Simulation summary

In experiments on unstrained AuCu (tetra-auricupride, P4/mmm), the density is 15.03 g/cm³. In experiments on unstrained AuCu (P4/mmm), a = 2.8, c = 3.67 Å (X-ray diffraction). According to r2SCAN meta-GGA, L10 AuCu (#123) ([110] axis strained uniaxially by -0.8%) has an a-axis length of 2.826 Å, a length of lattice vector c of 3.631 Å, a D_calc of 14.91 g/cm³, a mean NN distance of 2.694 Å, a shortest Cu nearest-neighbour distance of 2.694 Å and a longest Cu–neighbour distance in the first coordination sphere of 2.826 Å.

At the r2SCAN meta-GGA level, ZrAgAl₂ (#123) shows a σ_abs/V for a small spherical nanoparticle in water at λ = 400–700 nm of 14 μm²/μm³ and a σ_abs/V for a small spherical nanoparticle in water at λ = 700–1350 nm of 7.7 μm²/μm³.

At the r2SCAN meta-GGA level, Ca₆STeSe₄ (#12) shows an ε_s of 11.6.

According to r2SCAN meta-GGA, Ca₂MgNi₂ (#15) has a Ca-3d N(E_F) per eV per Ca atom of 0.27 and a Ni-3d N(E_F) per eV per Ni atom of 0.37.

At the r2SCAN+U level, MnV(PO₄)₂F₂ (#2) (at T = 300 K) shows a phonon frequency at which cumulative κ_lat reaches 50% of the total of 74 cm⁻¹ and a phonon frequency at which cumulative κ_lat reaches 90% of the total of 320 cm⁻¹.

At the r2SCAN+rVV10 level, uzonite (tetraarsenic pentasulfide) shows a ΔE_f of -0.16 eV atom⁻¹.

At the r2SCAN meta-GGA level, Ti₄AuC₂Sb (#187) shows a calculated fundamental gap including spin–orbit effects of 0.00 eV.

According to r2SCAN+U, TbNi(SO₄)(OH)₃ (#62) has an energy separation to the next valence band of the same spin of 0.00 eV.